Calculated properties

mBJ predicts that BaSr3O4 [Pm-3m] (-2% biaxial strain in the (001) plane) has a calculated direct gap Eg,dir of 3.932 eV.

r2SCAN predicts that Ba4Ir3NbO12 [R-3m] has a Bader volume averaged over Ba sites of 21.8 Å^3, a Bader volume averaged over Ir sites of 11.9 Å^3, a Bader volume averaged over Nb sites of 9.0 Å^3 and a Bader volume averaged over O sites of 12.0 Å^3.

r²SCAN+rVV10 predicts that CoK2Se2 [Ibam] has a K/G of 2.42, a longitudinal sound velocity of 3.48 km/s, a transverse wave speed cT of 1.79 km/s, a mean acoustic wave velocity of 2.01 km/s, a characteristic Debye temperature Θ of 197 K and a minimum lattice thermal conductivity of 0.42 W m-1 K-1.

r²SCAN+rVV10 predicts that GaP(100) on AlInAs2(001) [zincblende (100)] has a minimum atom–atom distance between film and substrate of 2.36 Å.

r2SCAN gives MgPt4Si2Y [Amm2] a Bader volume averaged over Y sites of 13.3 Å^3, a Bader volume averaged over Mg sites of 5.8 Å^3, a Bader volume averaged over Pt sites of 22.8 Å^3 and a Bader volume averaged over Si sites of 11.1 Å^3.

r2SCAN predicts that the (100) surface of IrO6Sr2Ta [C2/m] has a surface energy γ of 1.65 J/m².

MACE-MPA-0 (machine-learned potential) predicts that cubic perovskite BaSiO3 [Pm-3m] (remark: without LO-TO splitting) has a highest optical phonon frequency at Γ of 481 1/cm.

r²SCAN+rVV10 with HSE06 band edges gives AlInP2(001) [zincblende (100)]/BaNb2O6(021) a valence band discontinuity ΔEv (positive if higher in the film) of 3.67 eV and a conduction band discontinuity ΔEc (positive if higher in the film) of 1.52 eV.

r2SCAN gives gamma-titanium monohydride [P42/mmc] a shear modulus μ of 44.0 GPa, an E of 119 GPa, a Poisson ratio of 0.35, a density of 4.10 g/cm^3, a bulk modulus (K) of 136 GPa and a universal elastic anisotropy index of 6.3.

r²SCAN+rVV10 gives Cd2K2OSe2 [C2/m] (calculated at 300 K) a frequency ω at which the normalized cumulative κL reaches 50% of 31 1/cm and a frequency ω at which the normalized cumulative κL reaches 90% of 106 1/cm.

r2SCAN predicts that Ti2RhZn [P4/mmm] has a hyperbolic bandwidth of 0.00 eV and an average interband ε₂ between 800 and 2500 nm of 37.

r²SCAN with HSE06 band edges predicts that a gallium vacancy in GaS5ScSr2 [Cmc21] (in the growth limit that most favours this defect) has a ΔHf (EF = E_VBM + Eg/2) of 1.43 eV.

r2SCAN gives CaSe2Sn [R-3m] a V/N of 27.2 Å3/atom.

r²SCAN+rVV10 gives amorphous Si57N43 at 2.733 g/cm³ (remark: a learned potential made the glass) an E of 197 GPa, a mean number of nearest neighbours of 3.56, a mean bond distance of 1.925 Å, a formation energy relative to the pure elements of -0.684 eV/atom and a P of -3.4 GPa.

r²SCAN with spin–orbit coupling predicts that holes in the valence band of AlBa2LiS4 [P21/m] has a S (300 K, doping 1e+18 cm⁻³) of 570 μV/K, a S (300 K, doping 1e+19 cm⁻³) of 373 μV/K, a S (300 K, doping 1e+20 cm⁻³) of 188 μV/K and a S (300 K, doping 1e+21 cm⁻³) of 46 μV/K.

r2SCAN predicts that CaCu2GaGe [Imm2] has a ΔEf of -0.34 eV/atom.

r2SCAN gives IrSnV6 [Pm-3] a V/N of 14.2 Å3/atom.

r2SCAN predicts that the (100) surface of Al6Cu5 [Immm] has an electron work function of 4.55 eV.

AM05 gives Cs4RbAuO2Se [P4/mmm] a C33 of 51.76 GPa, a C44 of 6.27 GPa, a νH of 0.317, an aggregate compressional wave velocity VP of 2.656 km/s, a transverse wave speed cT in a polycrystalline solid of 1.375 km/s and a ΘD (elastic) of 139.1 K.

r²SCAN+rVV10 gives BiFrPo2 [R-3m] an electron effective mass in the ab plane of 0.072 m₀ and an effective electron mass in the c direction of 0.47 m₀.

r2SCAN gives NZnZr3 [Cmcm] a density of 6.85 g/cm^3, a ΔE vs. competing phases of -55 meV/atom, a cohesive energy per atom of 5.68 eV/atom and a N(EF) of 0.67 per eV per atom.

r2SCAN predicts that FPRuSr [P4/nmm] has a shear modulus μ of 49.8 GPa, an E of 127 GPa, a Poisson ratio of 0.27, a density of 5.67 g/cm^3, a bulk modulus (K) of 89.9 GPa and a universal elastic anisotropy index of 0.64.

r2SCAN predicts that CuAlZrS4 [Imma] (at 300 K) has a median mean free path of heat carriers of 53 nm, a median group velocity vg of the heat carriers of 2.8 km/s and a thermal-conductivity-weighted median phonon lifetime of 16 ps.

r2SCAN predicts that B2Mo2Os [Pnnm] has an electronic density of states N(EF) with SO coupling of 0.57 per eV per atom.

PET-OMAD-S (machine-learned potential) gives CNZr4 [Cmmm] ((010) in-plane biaxial strain of -1%) a strain energy of 4.142 meV/atom and an average in-plane normal stress (+ tensile, − compressive) of -4.029 GPa.

HSE06 with spin–orbit coupling gives CdGaSSb [R3m] an undoped a-axis Seebeck coefficient at 600 K of 112 μV/K, an undoped a-axis Seebeck coefficient at 900 K of 68 μV/K, a Seebeck coefficient Sc of the undoped material at 600 K of -674 μV/K and a Seebeck coefficient Sc of the undoped material at 900 K of -501 μV/K.

r2SCAN predicts that a dilute Al solute in Hf2Ga3 [Fdd2] (remark: it replaces Ga) has a solution enthalpy at the solid solubility limit of 0.01 eV and a solute relaxation volume of 0.4 Å³ per solute atom.

PBEsol gives CoFe8Ni3 [C2/m] a N(E) within ~0.4 eV of EF of 1.112 states/eV per atom, a spin polarization P close to the Fermi level of -56.97 %, an ω_max(Γ) of the simulation cell of 303.8 1/cm and a highest spin magnetic moment among all atomic sites of 2.619 μ_B.

GW (G₀W₀@PBE) predicts that zinc-blende BP [F-43m] (-1.2% biaxial strain in the (111) plane) has a calculated direct gap Eg,dir of 4.090 eV. Experimentally, BP (F-43m) has a smallest direct gap of 4.25 eV (film, photo- and electroreflectance).

PET-OMAD-S (machine-learned potential) gives Ge6PbSi [I-4] ((001) in-plane biaxial strain of +1%) a V/N of 24.5 Å3/atom.

r²SCAN+U gives Fe4MoO15Sr5 [C2/m] an electron effective mass for density of states calculations of 0.95 m₀, a NC (300 K) of 2.3e+19 per cm³, a ΔE to next CB (same spin) of 0.64 eV, a ΔE from CBM to opposite-spin CBM of 1.24 eV, a mh of 0.91 m₀ and a DOS effective mass m*_DOS (holes) of 2.0 m₀.

r²SCAN+rVV10 gives glassy Ge0.05Sb0.39Se0.56 (remark: a learned potential made the glass) a density of 5.15 g/cm^3.